Q: What does DFT (r2SCAN) give for Mo3Al2C (space group P4132) (remark: metallic, and in good metals electrons carry most of the heat)?
A: The bulk/shear modulus ratio is 2.57, the longitudinal elastic wave velocity (vl) is 6.95 km s⁻¹, the shear wave velocity is 3.52 km s⁻¹, the average acoustic velocity is 3.95 km s⁻¹, the characteristic Debye temperature Θ is 495 K and the κ_min is 1.4 W m-1 K-1.
As measured, it has a Debye temperature of 338 K (from the low-temperature heat capacity, on a polycrystal).

Task: estimate the DFT (r2SCAN) result for SrMg2InGa (space group I4mm) (remark: metallic, and in good metals electrons carry most of the heat).
Answer: bulk/shear modulus ratio 1.66, longitudinal elastic wave velocity (vl) 4.28 km s⁻¹, shear wave velocity 2.47 km s⁻¹, average acoustic velocity 2.74 km s⁻¹, characteristic Debye temperature Θ 276 K and κ_min 0.58 W m-1 K-1

Q: What does DFT (r2SCAN) give for Sc5Mg2RhPt2 (space group P4/mbm) (remark: metallic, and in good metals electrons carry most of the heat)?
A: The bulk/shear modulus ratio is 3.46, the longitudinal elastic wave velocity (vl) is 4.57 km s⁻¹, the shear wave velocity is 2.09 km s⁻¹, the average acoustic velocity is 2.35 km s⁻¹, the characteristic Debye temperature Θ is 255 K and the κ_min is 0.65 W m-1 K-1.

Task: estimate the DFT (r2SCAN) result for BaMo3Se3 (space group P63/m) (remark: metallic, and in good metals electrons carry most of the heat).
Answer: bulk/shear modulus ratio 1.84, longitudinal elastic wave velocity (vl) 3.88 km s⁻¹, shear wave velocity 2.18 km s⁻¹, average acoustic velocity 2.42 km s⁻¹, characteristic Debye temperature Θ 255 K and κ_min 0.57 W m-1 K-1

Task: estimate the DFT (r2SCAN) result for LaNiSb (space group P63mc) (remark: metallic, and in good metals electrons carry most of the heat).
Answer: bulk/shear modulus ratio 2.52, longitudinal elastic wave velocity (vl) 4.23 km s⁻¹, shear wave velocity 2.15 km s⁻¹, average acoustic velocity 2.41 km s⁻¹, characteristic Debye temperature Θ 250 K and κ_min 0.57 W m-1 K-1

Task: estimate the r2SCAN+rVV10 result for CaCoB (space group P4/nmm) (remark: metallic, and in good metals electrons carry most of the heat).
Answer: bulk/shear modulus ratio 1.43, longitudinal elastic wave velocity (vl) 5.83 km s⁻¹, shear wave velocity 3.51 km s⁻¹, average acoustic velocity 3.88 km s⁻¹, characteristic Debye temperature Θ 450 K and κ_min 1.1 W m-1 K-1

Task: estimate the DFT (r2SCAN) result for Ca2Pd2Ga (space group C2/c) (remark: metallic, and in good metals electrons carry most of the heat).
Answer: bulk/shear modulus ratio 2.28, longitudinal elastic wave velocity (vl) 4.37 km s⁻¹, shear wave velocity 2.30 km s⁻¹, average acoustic velocity 2.57 km s⁻¹, characteristic Debye temperature Θ 276 K and κ_min 0.65 W m-1 K-1

Q: What does DFT (r2SCAN) give for NbNi3Al2 (space group P4/mmm) (remark: metallic, and in good metals electrons carry most of the heat)?
A: The bulk/shear modulus ratio is 2.31, the longitudinal elastic wave velocity (vl) is 6.44 km s⁻¹, the shear wave velocity is 3.38 km s⁻¹, the average acoustic velocity is 3.78 km s⁻¹, the characteristic Debye temperature Θ is 485 K and the κ_min is 1.4 W m-1 K-1.

Q: What does DFT (r2SCAN) give for NbNiPd6 (space group Fmmm) (remark: metallic, and in good metals electrons carry most of the heat)?
A: The bulk/shear modulus ratio is 2.76, the longitudinal elastic wave velocity (vl) is 5.10 km s⁻¹, the shear wave velocity is 2.52 km s⁻¹, the average acoustic velocity is 2.83 km s⁻¹, the characteristic Debye temperature Θ is 345 K and the κ_min is 0.94 W m-1 K-1.

Task: estimate the DFT (r2SCAN) result for Ag2PdCr2S6 (space group C2/m).
Answer: bulk/shear modulus ratio 2.88, longitudinal elastic wave velocity (vl) 3.77 km s⁻¹, shear wave velocity 1.84 km s⁻¹, average acoustic velocity 2.06 km s⁻¹, characteristic Debye temperature Θ 225 K and κ_min 0.55 W m-1 K-1

Q: What does DFT (r2SCAN) give for Sc3IrO6 (space group R-3)?
A: The bulk/shear modulus ratio is 3.06, the longitudinal elastic wave velocity (vl) is 6.87 km s⁻¹, the shear wave velocity is 3.28 km s⁻¹, the average acoustic velocity is 3.69 km s⁻¹, the characteristic Debye temperature Θ is 483 K and the κ_min is 1.4 W m-1 K-1.

Task: estimate the DFT (r2SCAN) result for FeU2S5 (space group C2/c).
Answer: bulk/shear modulus ratio 2.17, longitudinal elastic wave velocity (vl) 4.43 km s⁻¹, shear wave velocity 2.37 km s⁻¹, average acoustic velocity 2.65 km s⁻¹, characteristic Debye temperature Θ 288 K and κ_min 0.68 W m-1 K-1

Q: What does DFT (r2SCAN) give for ScNiZnAl (space group F-43m) (remark: metallic, and in good metals electrons carry most of the heat)?
A: The bulk/shear modulus ratio is 2.25, the longitudinal elastic wave velocity (vl) is 5.86 km s⁻¹, the shear wave velocity is 3.10 km s⁻¹, the average acoustic velocity is 3.46 km s⁻¹, the characteristic Debye temperature Θ is 421 K and the κ_min is 1.1 W m-1 K-1.

Q: What does r2SCAN+rVV10 give for La4N2Te2Se (space group C2/m)?
A: The bulk/shear modulus ratio is 1.91, the longitudinal elastic wave velocity (vl) is 3.79 km s⁻¹, the shear wave velocity is 2.11 km s⁻¹, the average acoustic velocity is 2.35 km s⁻¹, the characteristic Debye temperature Θ is 232 K and the κ_min is 0.49 W m-1 K-1.

Q: What does DFT (r2SCAN) give for zinc nitride fluoride (Zn2NF) (space group Pna21)?
A: The bulk/shear modulus ratio is 2.40, the longitudinal elastic wave velocity (vl) is 3.98 km s⁻¹, the shear wave velocity is 2.06 km s⁻¹, the average acoustic velocity is 2.31 km s⁻¹, the characteristic Debye temperature Θ is 272 K and the κ_min is 0.70 W m-1 K-1.

Q: What does r2SCAN+rVV10 give for Ge3As2Te6 (space group R-3m)?
A: The bulk/shear modulus ratio is 1.39, the longitudinal elastic wave velocity (vl) is 3.57 km s⁻¹, the shear wave velocity is 2.16 km s⁻¹, the average acoustic velocity is 2.39 km s⁻¹, the characteristic Debye temperature Θ is 237 K and the κ_min is 0.49 W m-1 K-1.

Task: estimate the r2SCAN+rVV10 result for Re2O5(SO4)2 (space group Pba2).
Answer: bulk/shear modulus ratio 1.18, longitudinal elastic wave velocity (vl) 3.26 km s⁻¹, shear wave velocity 2.06 km s⁻¹, average acoustic velocity 2.26 km s⁻¹, characteristic Debye temperature Θ 281 K and κ_min 0.71 W m-1 K-1

Task: estimate the DFT (r2SCAN) result for potassium triniobate (KNb3O8) (space group Cmcm).
Answer: bulk/shear modulus ratio 2.63, longitudinal elastic wave velocity (vl) 5.00 km s⁻¹, shear wave velocity 2.51 km s⁻¹, average acoustic velocity 2.82 km s⁻¹, characteristic Debye temperature Θ 339 K and κ_min 0.91 W m-1 K-1

Q: What does DFT (r2SCAN) give for Sc6Ag5Bi (space group Immm) (remark: metallic, and in good metals electrons carry most of the heat)?
A: The bulk/shear modulus ratio is 2.93, the longitudinal elastic wave velocity (vl) is 4.22 km s⁻¹, the shear wave velocity is 2.04 km s⁻¹, the average acoustic velocity is 2.29 km s⁻¹, the characteristic Debye temperature Θ is 248 K and the κ_min is 0.61 W m-1 K-1.

Task: estimate the DFT (r2SCAN) result for ordered Sr0.5Ca2.5Zn2 (space group P4/mmm) (remark: metallic, and in good metals electrons carry most of the heat).
Answer: bulk/shear modulus ratio 1.54, longitudinal elastic wave velocity (vl) 4.06 km s⁻¹, shear wave velocity 2.40 km s⁻¹, average acoustic velocity 2.65 km s⁻¹, characteristic Debye temperature Θ 258 K and κ_min 0.52 W m-1 K-1

Task: estimate the DFT (r2SCAN) result for MgAg2 (space group Cmcm) (remark: metallic, and in good metals electrons carry most of the heat).
Answer: bulk/shear modulus ratio 3.61, longitudinal elastic wave velocity (vl) 3.84 km s⁻¹, shear wave velocity 1.73 km s⁻¹, average acoustic velocity 1.95 km s⁻¹, characteristic Debye temperature Θ 223 K and κ_min 0.60 W m-1 K-1

Q: What does DFT (r2SCAN) give for HfNiIr2 (space group P4/mmm) (remark: metallic, and in good metals electrons carry most of the heat)?
A: The bulk/shear modulus ratio is 1.89, the longitudinal elastic wave velocity (vl) is 5.02 km s⁻¹, the shear wave velocity is 2.80 km s⁻¹, the average acoustic velocity is 3.12 km s⁻¹, the characteristic Debye temperature Θ is 380 K and the κ_min is 0.99 W m-1 K-1.

Task: estimate the DFT (r2SCAN) result for Mn2Al3 (space group I4/mmm) (remark: metallic, and in good metals electrons carry most of the heat).
Answer: bulk/shear modulus ratio 1.54, longitudinal elastic wave velocity (vl) 6.74 km s⁻¹, shear wave velocity 3.97 km s⁻¹, average acoustic velocity 4.40 km s⁻¹, characteristic Debye temperature Θ 541 K and κ_min 1.4 W m-1 K-1

Q: What does DFT (r2SCAN) give for LuCuSi (space group P63/mmc) (remark: metallic, and in good metals electrons carry most of the heat)?
A: The bulk/shear modulus ratio is 1.62, the longitudinal elastic wave velocity (vl) is 4.76 km s⁻¹, the shear wave velocity is 2.77 km s⁻¹, the average acoustic velocity is 3.07 km s⁻¹, the characteristic Debye temperature Θ is 353 K and the κ_min is 0.85 W m-1 K-1.

Task: estimate the r2SCAN+rVV10 result for C7H13N3O3 (space group P21).
Answer: bulk/shear modulus ratio 2.18, longitudinal elastic wave velocity (vl) 4.09 km s⁻¹, shear wave velocity 2.18 km s⁻¹, average acoustic velocity 2.44 km s⁻¹, characteristic Debye temperature Θ 358 K and κ_min 1.1 W m-1 K-1

Q: What does r2SCAN+rVV10 give for BaZnSnS4 (space group Fdd2)?
A: The bulk/shear modulus ratio is 2.04, the longitudinal elastic wave velocity (vl) is 3.98 km s⁻¹, the shear wave velocity is 2.17 km s⁻¹, the average acoustic velocity is 2.42 km s⁻¹, the characteristic Debye temperature Θ is 241 K and the κ_min is 0.52 W m-1 K-1.

Q: What does DFT (r2SCAN) give for sodium orthoniobate (Na3NbO4) (space group C2/m)?
A: The bulk/shear modulus ratio is 1.51, the longitudinal elastic wave velocity (vl) is 6.04 km s⁻¹, the shear wave velocity is 3.59 km s⁻¹, the average acoustic velocity is 3.97 km s⁻¹, the characteristic Debye temperature Θ is 515 K and the κ_min is 1.4 W m-1 K-1.

Q: What does r2SCAN+U give for Mn3Cr2O8 (space group C2/m)?
A: The bulk/shear modulus ratio is 1.57, the longitudinal elastic wave velocity (vl) is 7.23 km s⁻¹, the shear wave velocity is 4.24 km s⁻¹, the average acoustic velocity is 4.70 km s⁻¹, the characteristic Debye temperature Θ is 640 K and the κ_min is 1.8 W m-1 K-1.

Task: estimate the DFT (r2SCAN) result for Y2Mn3RuGe4 (space group P-4m2) (remark: metallic, and in good metals electrons carry most of the heat).
Answer: bulk/shear modulus ratio 1.64, longitudinal elastic wave velocity (vl) 5.24 km s⁻¹, shear wave velocity 3.04 km s⁻¹, average acoustic velocity 3.37 km s⁻¹, characteristic Debye temperature Θ 385 K and κ_min 0.93 W m-1 K-1

Q: What does r2SCAN+rVV10 give for C10H12S4 (space group P-1)?
A: The bulk/shear modulus ratio is 1.73, the longitudinal elastic wave velocity (vl) is 3.84 km s⁻¹, the shear wave velocity is 2.19 km s⁻¹, the average acoustic velocity is 2.44 km s⁻¹, the characteristic Debye temperature Θ is 332 K and the κ_min is 0.96 W m-1 K-1.

Q: What does DFT (r2SCAN) give for LaIr6Si4 (space group P-6m2) (remark: metallic, and in good metals electrons carry most of the heat)?
A: The bulk/shear modulus ratio is 2.17, the longitudinal elastic wave velocity (vl) is 5.35 km s⁻¹, the shear wave velocity is 2.86 km s⁻¹, the average acoustic velocity is 3.19 km s⁻¹, the characteristic Debye temperature Θ is 385 K and the κ_min is 1.0 W m-1 K-1.

Q: What does DFT (r2SCAN) give for ScNbB3 (space group Cmcm) (remark: metallic, and in good metals electrons carry most of the heat)?
A: The bulk/shear modulus ratio is 1.09, the longitudinal elastic wave velocity (vl) is 9.76 km s⁻¹, the shear wave velocity is 6.27 km s⁻¹, the average acoustic velocity is 6.88 km s⁻¹, the characteristic Debye temperature Θ is 935 K and the κ_min is 2.6 W m-1 K-1.